Task: estimate the DFT-HSE06 result for Tm2CBrCl (P3m1) (remark: 4f levels left out).
Answer: calculated direct gap Eg^dir 1.74 eV

Q: What does DFT-HSE06 give for orthorhombic FeLuO3 (Pnma)?
A: The calculated direct gap Eg^dir is 3.70 eV.
When it is measured, the band gap is 2.06 eV (orthorhombic perovskite, powder, UV-vis absorbance).

Q: What does DFT-HSE06 give for ThAg2RbCl8 (P-1)?
A: The calculated direct gap Eg^dir is 0.44 eV and the calculated band gap in the presence of spin-orbit coupling is 0.43 eV.

Task: estimate the DFT-HSE06 result for NiKF5 (P212121).
Answer: calculated direct gap Eg^dir 3.52 eV

Q: What does r2SCAN+rVV10 give for AlK3Te3 (P21/c)?
A: The calculated direct gap Eg^dir is 2.72 eV and the calculated band gap in the presence of spin-orbit coupling is 2.51 eV.

Task: estimate the DFT-HSE06 result for CaSHCl (C2/m).
Answer: calculated direct gap Eg^dir 5.10 eV and calculated band gap in the presence of spin-orbit coupling 5.02 eV

Task: estimate the DFT-r2SCAN result for TaScCa2O6 (P21/m).
Answer: calculated direct gap Eg^dir 3.95 eV and calculated band gap in the presence of spin-orbit coupling 3.81 eV

Q: What does HSE06+D3 give for InNaO2 (R-3m)?
A: The calculated direct gap Eg^dir is 3.90 eV, the calculated band gap in the presence of spin-orbit coupling is 3.80 eV, the ρ is 5.92 g/cc and the decomposition energy ΔEd (compound minus competing phases) is -184 meV per atom.
In the lab, it shows a band gap of 3.9 eV (rhombohedral delafossite, powder, diffuse reflectance spectroscopy) and a band gap of 3.9 eV (powder).

Task: estimate the DFT-HSE06 result for ZnNa4P2 (R-3m).
Answer: calculated direct gap Eg^dir 1.76 eV and calculated band gap in the presence of spin-orbit coupling 1.59 eV

Task: estimate the DFT-HSE06 result for RbPbScCl6 (P-31c).
Answer: calculated direct gap Eg^dir 5.03 eV, calculated band gap in the presence of spin-orbit coupling 4.57 eV and calculated smallest direct gap including spin–orbit coupling (SOC) 4.57 eV

Q: What does DFT-HSE06 give for C3H6AgClN4 (Pnma)?
A: The calculated direct gap Eg^dir is 3.73 eV and the calculated band gap in the presence of spin-orbit coupling is 3.64 eV.

Task: estimate the DFT-HSE06 result for CrPdO4 (Cmcm).
Answer: calculated direct gap Eg^dir 2.13 eV

Q: What does DFT-HSE06 give for Cs2AsF6Cl (R-3m)?
A: The calculated direct gap Eg^dir is 5.08 eV and the calculated band gap in the presence of spin-orbit coupling is 4.96 eV.

Task: estimate the DFT-HSE06 result for Ag2ClF (Cmce).
Answer: calculated direct gap Eg^dir 2.30 eV and calculated band gap in the presence of spin-orbit coupling 2.22 eV

Task: estimate the DFT-HSE06 result for Nb3O2Cl5 (Pnnm).
Answer: calculated direct gap Eg^dir 1.83 eV and calculated band gap in the presence of spin-orbit coupling 1.82 eV

Task: estimate the DFT-HSE06 result for Sr(OH)Cl (P63mc).
Answer: calculated direct gap Eg^dir 6.59 eV

Task: estimate the DFT-HSE06 result for C7H7NO5S (P-1).
Answer: calculated direct gap Eg^dir 3.76 eV and calculated band gap in the presence of spin-orbit coupling 3.76 eV

Q: What does DFT-HSE06 give for SnNa2Si2O7 (P-1)?
A: The calculated direct gap Eg^dir is 5.63 eV, the calculated band gap in the presence of spin-orbit coupling is 5.63 eV and the calculated smallest direct gap including spin–orbit coupling (SOC) is 5.63 eV.

Task: estimate the DFT-HSE06 result for MnAlO4H (Pm).
Answer: calculated direct gap Eg^dir 3.24 eV

Q: What does DFT-HSE06 give for BeMgNaF5 (C2/c)?
A: The calculated direct gap Eg^dir is 9.54 eV and the calculated band gap in the presence of spin-orbit coupling is 9.53 eV.

Q: What does DFT-HSE06 give for C11H10ClNO2S (P-1)?
A: The calculated direct gap Eg^dir is 4.66 eV and the calculated band gap in the presence of spin-orbit coupling is 4.65 eV.

Task: estimate the DFT-HSE06 result for hexagonal BiRb3.
Answer: calculated direct gap Eg^dir 0.39 eV and calculated band gap in the presence of spin-orbit coupling 0.00 eV

Q: What does DFT-HSE06 give for AgBe4SbO7 (P63mc)?
A: The calculated direct gap Eg^dir is 4.29 eV, the calculated band gap in the presence of spin-orbit coupling is 4.18 eV and the calculated smallest direct gap including spin–orbit coupling (SOC) is 4.21 eV.

Q: What does DFT-HSE06 give for LaCu2CmO4 (P-3m1)?
A: The calculated direct gap Eg^dir is 3.85 eV and the calculated band gap in the presence of spin-orbit coupling is 3.64 eV.

Q: What does DFT-HSE06 give for Co2LiO4 (P2/m)?
A: The calculated direct gap Eg^dir is 2.47 eV.

Task: estimate the DFT-HSE06 result for GaCuP2Cl4 (Ccce).
Answer: calculated direct gap Eg^dir 4.20 eV and calculated band gap in the presence of spin-orbit coupling 4.17 eV

Q: What does DFT-HSE06 give for K3Ce2EuO6 (C2/m)?
A: The calculated direct gap Eg^dir is 0.13 eV.

Q: What does PBE0 give for kesterite-type SnZnCu2S4?
A: The calculated direct gap Eg^dir is 2.10 eV.

Q: What does DFT-HSE06 give for C4H8GeO8 (P21/c)?
A: The calculated direct gap Eg^dir is 6.89 eV and the calculated band gap in the presence of spin-orbit coupling is 6.87 eV.

Task: estimate the DFT-HSE06 result for AgNaRb2Se2 (Ibam).
Answer: calculated direct gap Eg^dir 2.18 eV and calculated band gap in the presence of spin-orbit coupling 2.08 eV

Q: What does r2SCAN+rVV10 give for CdHgMg2Se4 (I-42m)?
A: The calculated direct gap Eg^dir is 1.50 eV.

Task: estimate the GW (G0W0 from r2SCAN) result for MgP2 (Pna21).
Answer: calculated direct gap Eg^dir 2.56 eV, quasiparticle renormalization factor Z at the VBM 0.75 and quasiparticle weight at the conduction band minimum 0.78